Simulation summary

Formula, Symmetry, Case, Functional, Remark, Result, experiment
Bi2 Cl1 Er1 O4, "P4/mmm, No. 123", -, r2SCAN+rVV10, -, heat of formation -2.32 eV per atom, -
CaIr4Be2Zn2, I4/mmm, -, r2SCAN, the magnetic order is undecided, largest local moment 0.32 μ_B; μ0M 0.13 T; modulus of the electron spin polarization P(EF) 23 %; ferromagnetic stabilization energy relative to the lowest competing magnetic order -0.1 meV per magnetic atom, -
Au1 Cs2 F8 I1, "Immm, No. 71", -, r2SCAN, -, theoretical density 5.23 g/cm3; cohesive energy Ec 3.10 eV per atom, -
MoOs2Ir, Cmcm, -, r2SCAN, -, theoretical density 19.33 g/cm3; decomposition energy ΔEd (compound minus competing phases) -26 meV per atom; cohesive energy Ec 7.46 eV per atom; Fermi-level density of states 0.43 per eV per atom, -
Sn in Si(001) under +4% strain exposed to Sb at Δμ_Sb = −0.8 eV, -, -, r2SCAN, -, surface formation energy 1.07 J/m²; potential for clearing -1.15 eV; distance to the nearest phase transition 0.27 eV; ΔE (segregation) -0.260 eV, -
rock-salt SrTe, Fm-3m, "+3.6% biaxial strain in the (111) plane, other dimensions held", GW (G₀W₀@PBE), -, computed band gap 2.93 eV, unstrained SrTe (Fm-3m): smallest direct gap = 3.6 eV (optical spectroscopy)
alpha-BIBO, -, +0.75% equibiaxial strain in (100), PBE, -, minimum optical phonon frequency ω_min at the Γ point (imaginary modes negative) 107.3 cm⁻¹, -
SrYOs3Si3, P4/nmm, -, r2SCAN, -, heat of formation -0.60 eV per atom, -